{"formula": "cubic Cs3SbTe4", "sg": "I-43m", "xc": "HSE", "theoretical smallest direct band-gap energy Eg,dir [eV]": 1.54, "theoretical electronic band gap Eg with SOC included [eV]": 1.35, "theoretical Eg^dir (with SOC) [eV]": 1.47}
{"formula": "rhombohedral Rb3K3CaBr8", "sg": "R-3m", "xc": "HSE", "theoretical smallest direct band-gap energy Eg,dir [eV]": 5.68, "theoretical electronic band gap Eg with SOC included [eV]": 5.50, "theoretical Eg^dir (with SOC) [eV]": 5.50}
{"formula": "costibite cobalt antimony sulfide", "sg": "Pmn21", "xc": "HSE", "theoretical smallest direct band-gap energy Eg,dir [eV]": 1.13, "theoretical electronic band gap Eg with SOC included [eV]": 0.57, "theoretical Eg^dir (with SOC) [eV]": 1.14, "observed": "CoSbS (Pbca): band gap = 0.62 eV (single crystal, 10 K, absorption edge in optical conductivity), band gap = 0.69 eV (thermal gap from high-temperature resistivity, Arrhenius fit of resistivity)"}
{"formula": "monoclinic C14H14N4O3S", "sg": "P21", "xc": "HSE", "theoretical smallest direct band-gap energy Eg,dir [eV]": 3.74, "theoretical electronic band gap Eg with SOC included [eV]": 3.73}
{"formula": "triclinic K2GeSe3", "sg": "P-1", "xc": "HSE", "theoretical smallest direct band-gap energy Eg,dir [eV]": 2.80, "theoretical electronic band gap Eg with SOC included [eV]": 2.67}
{"formula": "orthorhombic Ca3ZnO4", "sg": "Cmmm", "xc": "HSE", "theoretical smallest direct band-gap energy Eg,dir [eV]": 4.67, "theoretical electronic band gap Eg with SOC included [eV]": 4.67}
{"formula": "KNaLa2Br8", "sg": "P2/m", "xc": "HSE", "theoretical smallest direct band-gap energy Eg,dir [eV]": 4.76, "theoretical electronic band gap Eg with SOC included [eV]": 4.63, "theoretical Eg^dir (with SOC) [eV]": 4.63}
{"formula": "ScCrO2Br2", "sg": "Pmm2", "xc": "HSE", "theoretical smallest direct band-gap energy Eg,dir [eV]": 3.16}
{"formula": "monoclinic MgAl2O4 (magnesium aluminate)", "sg": "Cm", "xc": "HSE", "theoretical smallest direct band-gap energy Eg,dir [eV]": 6.52, "theoretical electronic band gap Eg with SOC included [eV]": 6.47}
{"formula": "orthorhombic BaThBr6", "sg": "Pmma", "xc": "HSE", "theoretical smallest direct band-gap energy Eg,dir [eV]": 4.01, "theoretical electronic band gap Eg with SOC included [eV]": 3.87, "theoretical Eg^dir (with SOC) [eV]": 3.87}
{"formula": "orthorhombic BaTa2Se4", "sg": "Pbcm", "xc": "HSE", "theoretical smallest direct band-gap energy Eg,dir [eV]": 1.02, "theoretical electronic band gap Eg with SOC included [eV]": 0.79}
{"formula": "Cs3AmSb2O6", "sg": "P-3m1", "xc": "r²SCAN", "theoretical smallest direct band-gap energy Eg,dir [eV]": 0.71, "theoretical electronic band gap Eg with SOC included [eV]": 0.31}
{"formula": "Er2Mn2O7", "sg": "Fd-3m", "xc": "r²SCAN+U", "remark": "4f levels left out", "theoretical smallest direct band-gap energy Eg,dir [eV]": 1.84}
{"formula": "triclinic AuPuI6", "sg": "P-1", "xc": "HSE", "theoretical smallest direct band-gap energy Eg,dir [eV]": 1.15}
{"formula": "triclinic AlWO4", "sg": "P-1", "xc": "r²SCAN+U", "theoretical smallest direct band-gap energy Eg,dir [eV]": 1.62}
{"formula": "monoclinic BaYAgS3", "sg": "C2/m", "xc": "HSE", "theoretical smallest direct band-gap energy Eg,dir [eV]": 1.87, "theoretical electronic band gap Eg with SOC included [eV]": 1.82}
{"formula": "monoclinic Cs3Pr2PmSe6", "sg": "C2/m", "xc": "HSE", "remark": "4f levels left out", "theoretical smallest direct band-gap energy Eg,dir [eV]": 2.93}
{"formula": "SnSe", "sg": "P21/m", "xc": "HSE", "theoretical smallest direct band-gap energy Eg,dir [eV]": 1.09, "mass per unit volume [g/cm3]": 5.99, "E_compound − E_competing phases [meV atom⁻¹]": 16, "observed": "SnSe (Pnma): density = 6.179 g/cm³; SnSe (orthorhombic, Pnma): smallest direct gap = 1.2 eV (300 K)"}
{"formula": "Rb5AuF8", "sg": "I-4", "xc": "r²SCAN", "theoretical smallest direct band-gap energy Eg,dir [eV]": 2.16, "theoretical electronic band gap Eg with SOC included [eV]": 2.19}
{"formula": "monoclinic K2PuO2Cl4", "sg": "C2/m", "xc": "r²SCAN+U", "theoretical smallest direct band-gap energy Eg,dir [eV]": 1.78, "theoretical electronic band gap Eg with SOC included [eV]": 1.71}
{"formula": "monoclinic Cd4SiSe6", "sg": "Cc", "xc": "HSE", "theoretical smallest direct band-gap energy Eg,dir [eV]": 1.79, "observed": "band gap = 1.95 eV (monoclinic)"}
{"formula": "orthorhombic CuInSnSe4", "sg": "Imma", "xc": "HSE", "theoretical smallest direct band-gap energy Eg,dir [eV]": 0.82, "theoretical electronic band gap Eg with SOC included [eV]": 0.51, "theoretical Eg^dir (with SOC) [eV]": 0.70, "observed": "CuInSnSe4 (tetragonal): band gap = 0.71 eV"}
{"formula": "monoclinic Na2CdSnS4", "sg": "C2", "xc": "r²SCAN", "theoretical smallest direct band-gap energy Eg,dir [eV]": 2.42}
{"formula": "LiPdPaS3", "sg": "Cmcm", "xc": "HSE", "theoretical smallest direct band-gap energy Eg,dir [eV]": 1.83, "theoretical electronic band gap Eg with SOC included [eV]": 1.45, "theoretical Eg^dir (with SOC) [eV]": 1.69}
{"formula": "monoclinic Rb2CmO3", "sg": "C2/m", "xc": "HSE", "theoretical smallest direct band-gap energy Eg,dir [eV]": 0.53}
{"formula": "monoclinic Na2SrPuBr8", "sg": "P2/m", "xc": "HSE", "theoretical smallest direct band-gap energy Eg,dir [eV]": 1.37}
{"formula": "cubic Cs2NaAsBr6", "sg": "Fm-3m", "xc": "HSE", "theoretical smallest direct band-gap energy Eg,dir [eV]": 3.44, "theoretical electronic band gap Eg with SOC included [eV]": 3.15}
{"formula": "HgPuV2O8", "sg": "C2/m", "xc": "r²SCAN+U", "theoretical smallest direct band-gap energy Eg,dir [eV]": 1.83, "theoretical electronic band gap Eg with SOC included [eV]": 1.89}
{"formula": "cubic Cs2AlF6", "sg": "Fm-3m", "xc": "HSE", "theoretical smallest direct band-gap energy Eg,dir [eV]": 0.94}
{"formula": "rhombohedral MgNi4O8", "sg": "R-3m", "xc": "r²SCAN+U", "theoretical smallest direct band-gap energy Eg,dir [eV]": 1.36}
{"formula": "rhombohedral BeAlAsTe", "sg": "R3m", "xc": "r²SCAN", "theoretical smallest direct band-gap energy Eg,dir [eV]": 2.51}
{"formula": "tetragonal Ba4Ti3O10", "sg": "I4/mmm", "xc": "r²SCAN", "theoretical smallest direct band-gap energy Eg,dir [eV]": 2.29}